Simulation summary

ScCo2Si (space group No. 225), (110) surface plane by r²SCAN => workfunction 3.83 eV
ZnSc2Se4 (space group No. 227), at 600 K by r²SCAN => wavenumber below which modes carry 50% of the heat in a polycrystal with 100 nm grains 52 1/cm, wavenumber below which modes carry 90% of the heat in a polycrystal with 100 nm grains 141 1/cm
PrSbO4 (space group No. 14), at 300 K by r²SCAN => median v_g (heat carriers, highest-κ direction) 2.7 km/s, median τ of heat-carrying phonons along the κ_max direction 10 ps
Na3Li2Cu3Ti4O12 (space group No. 63) by r²SCAN+U => shear elastic modulus 54 GPa, elastic modulus 138 GPa
Cu7Al (space group No. 225) by r²SCAN => bulk modulus 156 GPa
dihafnium silicide (Hf2Si) (space group No. 189) by r²SCAN => L* 81, a* (CIELAB colour) -5, b* 13, metric chroma C*_ab 14
Sr2Pd2Sb3 (space group Cmcm) by r²SCAN+rVV10 => reflectivity at 450 nm 38 %, reflectivity at 550 nm 46 %, reflectivity at 633 nm 48 %, reflectivity at 650 nm 48 %
La6AgAl (space group No. 139) by r²SCAN => DOS at E_F 0.90 per eV per atom
TeSe (space group No. 1), electron transport by r²SCAN+SOC (remark: The undoped crystal's own electrons and holes change the coefficient by 10 μV/K or more up to 10¹⁸ per cm³ at 600 K and up to 10¹⁹ at 900 K, and the second set's often at heavier doping and lower temperature too. Those values hang on the gap, and on giving electrons and holes the same relaxation time. r2SCAN usually makes a gap too narrow. HSE06 gives these bands a gap of 0.86 eV) => highest power factor normalised by the relaxation time at room temperature with a Seebeck coefficient of magnitude no less than 100 microvolts per K 4.0 ×10¹⁰ W/(m K² s)
PbSe3 (space group No. 11) by AMSET (on HSE06's bands) => electron mobility in the photodiode 152.4 cm²/Vs, photodiode hole mobility μ_h 206.6 cm²/Vs
Zr5ZnSn3 (space group No. 193) by r²SCAN => worst-axis resistivity scaling figure of merit ρ_0 × λ 41.8 ×10⁻¹⁶ Ω m²
Hf4PdC3 (space group R-3m) by r²SCAN => average Hf Bader charge 1.91 e, average Pd Bader charge -1.28 e, average C Bader charge -2.12 e
ordered Hf0.5Zr0.5V5 (space group No. 12), +1.6% biaxial strain in the (001) plane by r²SCAN => softest optical mode frequency at q = 0 (negative if unstable) -93.62 1/cm
InSiTe3, isolated sheet, -3% biaxial strain in its plane by TASK (remark: doubtful) => harmonic mean of the directional hole effective masses 0.324 m0
Mg2Gd3In (space group No. 65) by BEEF-vdW => density of electronic states g(E) within roughly 0.2 eV on either side of the Fermi level 1.013 states/eV per atom, spin polarization near the Fermi level -27.78 %, largest local spin magnetic moment μ_spin 6.898 μ_B
Ba2Zn2Ga (space group No. 12) by r²SCAN => C11 47.9 GPa, C12 24.9 GPa, C13 11.5 GPa, C22 34.2 GPa, C23 15.3 GPa, C33 45.1 GPa
MgPd2PtO6 (space group No. 65) by r²SCAN+SOC (remark: The undoped crystal's own electrons and holes change the coefficient by 10 μV/K or more up to 10²⁰ per cm³ at 300 K, up to 10²⁰ at 600 K and up to 10²¹ at 900 K, and the second set's often at heavier doping and lower temperature too. Those values hang on the gap, and on giving electrons and holes the same relaxation time. r2SCAN usually makes a gap too narrow. HSE06 gives these bands a gap of 0.32 eV) => thermoelectric power of the undoped crystal parallel to the a axis at room temperature -193 μV K⁻¹, thermoelectric power of the undoped crystal parallel to the a axis at 600 K -225 μV K⁻¹, thermoelectric power of the undoped crystal parallel to the a axis at 900 K -236 μV K⁻¹, intrinsic Seebeck coefficient along the b axis at room temperature -168 μV K⁻¹, intrinsic Seebeck coefficient along the b axis at 600 K -256 μV K⁻¹, intrinsic Seebeck coefficient along the b axis at 900 K -278 μV K⁻¹
1L-MoSe2 supported on zinc (0001) by r²SCAN+rVV10 with HSE06 band edges (remark: this method failed a lab check: a barrier's change between two contacts, against spectra) => Φ_Bn 0.61 eV, Φ_Bp 1.195 eV
Na2AgSnCl6 (space group R3) by r²SCAN+rVV10 => orbital-resolved DOS at E_F for Ag 4d (eV⁻¹ per Ag atom) 0.16, orbital-resolved DOS at E_F for Sn 5s (eV⁻¹ per Sn atom) 1.04, orbital-resolved DOS at E_F for Sn 5p (eV⁻¹ per Sn atom) 0.015, orbital-resolved DOS at E_F for Cl 3p (eV⁻¹ per Cl atom) 0.26
GaAl3N4 (space group Cm) by DD-RSH-CAM with spin-orbit coupling => theoretical lowest direct band-to-band transition energy minus band gap in DD-RSH-CAM 0.00 eV
CsBa2Zn2F9 (space group No. 160) by r²SCAN => average Cs Bader charge 0.91 e, average Ba Bader charge 1.74 e, average Zn Bader charge 1.49 e, average F Bader charge -0.82 e
YGe3 (space group No. 63) by PBEsol => theoretical band-gap energy 0.00 eV
ScIrPtIn (space group No. 119) by r²SCAN => average Sc Bader charge 1.65 e, average Ir Bader charge -1.18 e, average Pt Bader charge -1.14 e, average In Bader charge 0.67 e
AgBiSeS (space group P63mc) by r²SCAN and r²SCAN+rVV10 (remark: has imaginary modes) => static dielectric constant κ 53.3
Ag2CoScF7 (space group No. 74) by r²SCAN+U => m*_h,a 3.4 m0
ZnCrSnF6 (space group No. 9) by r²SCAN+U => m(Cr) 3.06 μ_B
gamma-trisilicon tetranitride, P at the N position (PN) by r²SCAN with HSE06 band edges (remark: further charges may be stable) => no. of unpaired electrons for defect charge +4 0.00, no. of unpaired electrons for defect charge +1 1, no. of unpaired electrons for defect charge 0 0.00, no. of unpaired electrons for defect charge -1 1, no. of unpaired electrons for defect charge -2 0.00
La2ZnO4 (space group C2/m) by r²SCAN => energy above the ground-state hull 47 meV/atom, cohesive energy per atom 6.01 eV/atom, ρ 5.73 g/cm³
SrCaBN2Cl (space group No. 160) by an estimate of Ce³⁺'s light (r²SCAN+U ΔSCF and a learned potential's force constants, scaled to measurement) => estimated Ce³⁺ 5d→4f emission energy 2.35 eV
YGa3N4 (space group No. 121) by HSE06 => theoretical band-gap energy 2.96 eV
Mn3Ni12In (space group No. 123) by r²SCAN => worst-axis resistivity scaling figure of merit ρ_0 × λ 18.9 ×10⁻¹⁶ Ω m², transport spin polarization P_t 49 %
Ge2HfSiO8 (space group No. 47) by r²SCAN => elastic Debye temperature θ_D 704.4 K